Calculations on monoclinic cupric fluoride (No. 14) with GGA-PBEsol yield a lattice constant b of 4.554 Å, a lattice constant c of 5.302 Å and a cell angle β of 120.01 degrees. Experimentally, it has a = 3.294, b = 4.568, c = 5.358 Å (4.2 K, neutron powder diffraction, on the paper's own axes). Calculations on triclinic C10H5FN2 (No. 2) with r²SCAN+D3(BJ) (remark: doubtful: two programs disagree under rVV10) yield a lattice constant b of 7.069 Å. Measurements on it find a = 6.954, b = 7.366, c = 9.149 Å (single crystal, 293 K, single-crystal X-ray diffraction, on the paper's own axes).